- ZrFeTe [F-43m, No. 216]: DFT-r2SCAN (remark: signs depend on the cell's orientation) ionic Pockels tensor component r41^ion 1.25 pm/V
- C13H7Cl3O3 [P-1]: r2SCAN+rVV10 shifted to the HSE06 gap photon energy at which the direct absorption coefficient reaches 1 μm⁻¹ 3.12 eV, theoretical onset energy in excess of the band gap Eg 0.00 eV, photon energy at which the direct absorption coefficient reaches 10 μm⁻¹ 3.24 eV, coefficient of direct absorption for 589 nm light 0.00 per μm, η_max of an ideal 0.5 μm thick solar cell (direct transitions only) 3.2 %
- Zn3HgMg2Se6 [P3m1, No. 156]: DFT-r2SCAN (remark: without LO-TO splitting) highest Γ-point phonon frequency 329 cm^-1
- Ba2O(O2) [I41/amd]: DFT-r2SCAN density ρ 5.80 g/cm3, energy relative to competing phases 5 meV atom⁻¹, atomisation energy per atom 4.87 eV per atom
- Sn7La3 [Cmmm, No. 65]: DFT-r2SCAN highest phonon energy ħω_max 20 meV
- AgBaSF [P4/nmm, No. 129], (1 0 0)-oriented surface, AgBaSF termination above AgBaSF: DFT-r2SCAN filled surface-state level above Ev 0.27 eV, direction-averaged surface stress (tensile positive) -0.3 N/m
- 3R-MoTe2 [R3m]: r2SCAN+rVV10 (remark: without LO-TO splitting) highest Γ-point phonon frequency 289 cm^-1 [lab value: MoTe2 (P63/mmc): highest zone-centre phonon 290 cm⁻¹ (micro-Raman)]
- AlAs(110) [F-43m] on an AlP(110) [F-43m] substrate: r2SCAN+rVV10 with dielectric-dependent hybrid r2SCAN band edges (remark: this method missed its lab check) conduction band step from AlP to AlAs 0.39 eV
- CuYBaSe3 [Cmcm, No. 63]: HSE06 + spin-orbit coupling undoped conductivity σ along lattice vector a divided by scattering time τ at 900 K 0.00019 ×10¹⁸ per Ω m s, b-axis electrical conductivity per relaxation time σ/τ of the undoped material at 900 K 9.1e-05 ×10¹⁸ per Ω m s, conductivity-to-relaxation-time ratio (undoped, c direction, 900 K) 9.6e-05 ×10¹⁸ per Ω m s
- Mn2Ti4Sc [I4/mmm, No. 139]: DFT-r2SCAN formation enthalpy 0.0 eV per atom
- HfZrCoIr [F-43m]: DFT-r2SCAN formation enthalpy -0.7 eV per atom
- Pt6Ni5Ge [Immm, No. 71]: DFT-r2SCAN mean net atomic charge of Ni from Bader analysis 0.43 e, mean net atomic charge of Pt from Bader analysis -0.48 e, mean net atomic charge of Ge from Bader analysis 0.73 e
- Ge11C [P3m1]: DFT-HSE06 formation enthalpy 0.3 eV per atom
- CaMo2O5(SeO3)2 [P-1]: r2SCAN+rVV10 formation enthalpy -1.9 eV per atom
- Rh4RuLa2B4 [Fmmm, No. 69]: DFT-r2SCAN 11 component of the elastic stiffness tensor in Voigt notation 375 GPa, 12 component of the elastic stiffness tensor in Voigt notation 114 GPa, 13 component of the elastic stiffness tensor in Voigt notation 104 GPa, 22 component of the elastic stiffness tensor in Voigt notation 296 GPa, 23 component of the elastic stiffness tensor in Voigt notation 133 GPa, 33 component of the elastic stiffness tensor in Voigt notation 351 GPa
- Cu3Ba2LiSb4 [P-4m2, No. 115]: DFT-r2SCAN ρλ along the worst axis 62.0 ×10⁻¹⁶ Ω m²
- TeO2 [C2], +1.5% biaxial strain in the (100) plane: DFT-HSE06 theoretical Eg 4.3 eV [lab value: unstrained TeO2 (amorphous): optical gap 3.44 eV]
- Zr3Y4O12 [P-1, No. 2], Co-on-Zr substitution, site 1a at 0 0 0: r2SCAN with HSE06 band edges zero-phonon line for hole capture in charge state -2 3.14 eV, Franck–Condon shift for hole capture at charge -2 0.95 eV, avg. phonon energy (h⁺ capture at q = -2) 62 meV, Huang–Rhys factor S (lower bound, hole capture, q = -2) 15.3, classical hole capture barrier (q = -2) 1.27 eV, peak emission energy Eem for hole capture at charge -2 (if radiative) 2.20 eV
- V2Se3 [C2/c, No. 15]: DFT-r2SCAN ρλ along the worst axis 167 ×10⁻¹⁶ Ω m², current spin polarization 100 %
- ZnPd2CoFeV3 [P4mm, No. 99], double counting: fixed, bands: pbesol, kelvin: 600: PBEsol+DMFT at 600 K with a fixed double counting magnetic-ion character at the poorer band edge in DMFT, set to 0 if gapless or if a wide band determines the gap 0.00 %
- wolframite-type VInO4 [P2/c, No. 13]: DFT-r2SCAN (remark: has imaginary modes) wavenumber of the most imaginary phonon mode -40 cm^-1, maximum phonon frequency 876 cm^-1, highest long-wavelength LO phonon frequency ωLO 863 cm^-1
- C6H13ClN2 [Cmc21, No. 36]: r2SCAN+D4 volume per atom 8 Å³/atom [lab value: volume 8.37 Å³/atom (120 K, diffraction)]
- Ti2VGe2 [P4/mbm]: DFT-PBEsol volume per atom 15 Å³/atom
- ZrTe2 [R-3m, No. 166], sheet, 4 layers: rVV10 cleaving energy 0.4 J m-2
- K2NiF4-type Ca2SiO4, As-on-Si substitution: DFT-HSE06 (+/−) defect level above the top of the valence band 4.08 eV, (+/−) defect level below the bottom of the conduction band 2.05 eV
- Pd2MgTe [P4/mmm, No. 123]: DFT-r2SCAN reflectance (λ = 450 nm) 47 %, reflectance (λ = 550 nm) 47 %, reflectance (λ = 633 nm) 45 %, reflectance (λ = 650 nm) 45 %
- Pd2MgSrSi2 [P-3m1, No. 164]: DFT-r2SCAN absorption cross section per unit volume of a small sphere in water from 400 to 700 nm 33 μm²/μm³, absorption cross section per unit volume of a small sphere in water from 700 to 1350 nm 3.3 μm²/μm³
- CsNbF6 [R-3], electrons: r2SCAN + spin-orbit coupling (remark: The electrons are so heavy that they may hop rather than move in bands, which the calculation assumes) S (600 K, doping 1e+18 cm⁻³) -865 uV/K, S (600 K, doping 1e+19 cm⁻³) -667 uV/K, S (600 K, doping 1e+20 cm⁻³) -468 uV/K, S (600 K, doping 1e+21 cm⁻³) -268 uV/K
- ZrScY2O [P4/mmm, No. 123]: DFT-r2SCAN absorption cross section per unit volume of a small sphere in water from 400 to 700 nm 20 μm²/μm³, absorption cross section per unit volume of a small sphere in water from 700 to 1350 nm 6.2 μm²/μm³
- 1T-TiTe2 [P-3m1], +4.5% shear strain between [1-100] and [0001]: rVV10 density of states N(E) averaged over approximately EF ± 0.2 eV 0.523 states/eV per atom, average vF 3.692 10⁵ m/s, strain energy Es 2.479 meV atom⁻¹, shearing stress 0.590 GPa
- VTiCuS4 [Pmma, No. 51]: DFT-r2SCAN B0 98 GPa
- Ra2NbVO6 [I4/mmm]: r2SCAN+U volume per atom 14 Å³/atom